Computed values

RbKAgCl3 (P21/m) / HSE / calculated min. direct gap: 4.11 eV / calculated band gap in the presence of spin-orbit coupling: 4.07 eV
Bi2CaPd7 (I4/mmm) / r²SCAN / mean atoms-in-molecules (AIM) basin volume for Ca: 11.3 Å^3 / mean atoms-in-molecules (AIM) basin volume for Pd: 19.6 Å^3 / mean atoms-in-molecules (AIM) basin volume for Bi: 22.2 Å^3
amorphous Si0.84Sr0.16O1.84 / r2SCAN+rVV10 (remark: a learned potential made the glass) / density: 2.681 g/cc / modulus of elasticity in tension: 61.073 GPa / mean cation coordination number: 4.340 / avg. bond length: 1.846 Å / per-atom formation energy: -3.035 eV atom⁻¹
Ca3Ga3TaSi2O14 (P321), electrons / r2SCAN + spin-orbit coupling / peak relaxation-time-normalized power factor at 300 K: 5.6 ×10¹⁰ W/(m K² s) / peak relaxation-time-normalized power factor at 600 K: 13 ×10¹⁰ W/(m K² s) / peak relaxation-time-normalized power factor at 900 K: 17 ×10¹⁰ W/(m K² s)
W2C (P-31m) / r²SCAN / SC transition temperature (mu star = 0.10): 15 K / SC transition temperature (mu star = 0.16): 11 K
Au2Mg4Pd, (0001) thin film, roughly 15 angstroms thick, using the ordered phase's crystallographic axes, outermost magnesium atoms replaced by cadmium / rev-vdW-DF2 / density of states N(E) averaged over approximately EF ± 0.2 eV: 0.322 states/eV per atom
Fe2RaSe4 (I4/m) / r²SCAN / mean-field ordering temperature: 1920 K / paramagnetic Curie temperature θp: -2190 K / energy width of the spin-wave spectrum: 233 meV / maximum magnon velocity: 100 km/s / lowest magnon propagation speed: 27 km/s
Mo2PtTe8V (P2/m) / BEEF-vdW / density of states N(E) averaged over approximately EF ± 0.4 eV: 0.629 states/eV per atom / spin polarisation of the electronic states near the Fermi level: 18.97 % / maximum local spin moment: 1.639 μB
CaF6GaIn (P312) / r²SCAN / wavenumber of the most intense Raman band: 506 cm^-1 / area percentage of the strongest Raman peak: 56 / Raman efficiency dS/dΩ of the most intense line: 66 ×10⁻⁹ per cm per sr / combined scattering efficiency of all Raman-active modes: 120 ×10⁻⁹ per cm per sr / average high-frequency dielectric constant ε∞: 2.42
VRh (Cmmm), +3% biaxial strain in the (100) plane / r²SCAN / lowest Γ-point phonon frequency excluding acoustic modes (imaginary reported as negative): 129.4 cm^-1
scandium(III) molybdate (Sc2Mo3O12) (Pbcn), carbon on the oxygen site, Wyckoff position 8d at (0.17, 0.36, 0.2) / HSE (remark: further charges may be stable) / (+/0) donor level above the valence band: 3.48 eV / (+/0) donor level below the conduction band: 1.66 eV / (0/−) acceptor level above the valence band: 3.75 eV / (0/−) acceptor level below the conduction band: 1.40 eV / (−/2−) double acceptor level above the valence band: 4.34 eV / (−/2−) double acceptor level below the conduction band: 0.80 eV
B4Cu2Mo (Immm), uniaxial [010] strain of +2.25% / r²SCAN / density of states N(E) averaged over approximately EF ± 0.2 eV: 0.538 states/eV per atom / energy difference ΔE with respect to the unstrained lattice: 3.188 meV per atom / tension-positive uniaxial stress: 5.463 GPa
amorphous Si0.9Sc0.1O1.95 / r²SCAN (remark: a learned potential made the glass) / calculated bandgap with tail states: 4.685 eV
BiFS (P3m1), two-dimensional structure, thickness 1 layer / PET-MAD-S 1.6+D3(BJ) (machine-learned potential) / cleaving energy: 0.39 J/m^2
Ba2NO3P (Pnma), electrons as charge carriers / HSE06 + spin-orbit coupling / peak relaxation-time-normalized power factor at 300 K: 11 ×10¹⁰ W/(m K² s) / peak relaxation-time-normalized power factor at 600 K: 26 ×10¹⁰ W/(m K² s) / peak relaxation-time-normalized power factor at 900 K: 38 ×10¹⁰ W/(m K² s)
CuF7Na2V (Pnma) / r2SCAN+U / E_hull: 11 meV per atom / density: 3.54 g/cc
interface of ZnO with Mg0.3125Cd0.0625Zn0.625O, pseudomorphic on ZnO(0001) / HSE06 + spin-orbit coupling (remark: this method failed a lab check: barrier for holes) / valence band offset ΔEv (positive if lower in the second layer): 0.138 eV
Ge4O9Sr (P321), electrons as charge carriers / HSE06 + spin-orbit coupling / S at carrier concentration 1e+18 cm⁻³ and T = 600 K: -459 μV/K / S at carrier concentration 1e+19 cm⁻³ and T = 600 K: -265 μV/K / S at carrier concentration 1e+20 cm⁻³ and T = 600 K: -100 μV/K
Au2InY2 (P4/mbm) / r²SCAN / SC transition temperature (mu star = 0.10): 1.8 K / SC transition temperature (mu star = 0.16): 0.74 K
CuBSe2(101) (I-42d) covered by La2O3(110) (Ia-3) / r2SCAN+rVV10 / work of separation W_sep: 1.48 J/m^2 / shortest interfacial contact distance: 1.31 Å / interfacial dipole: -2.80 eV
Rb2NaNbS4 (P-1) / r2SCAN+rVV10 / second-order elastic constant C11: 37.7 GPa / second-order elastic constant C12: 9.0 GPa / second-order elastic constant C13: 11.5 GPa / second-order elastic constant C22: 37.3 GPa / second-order elastic constant C23: 13.3 GPa / second-order elastic constant C33: 45.8 GPa
AuFeTe4 (C2/m) / r2SCAN+rVV10 / resistivity–mean free path product along the worst axis: 31.4 ×10⁻¹⁶ Ω m² / degree of spin polarization of the current: 44 %
AsCdCsS3 (P2_1/c) / r2SCAN+rVV10 / average volume per atom: 29.4 Å^3/atom [experimental value: volume 29.41 Å³/atom (296 K, diffraction)]
Ba8Pd5Rh (I-4) / r²SCAN / Ba–Rh nearest-neighbor distance: 3.07 Å / Ba–Pd nearest-neighbor distance: 3.15 Å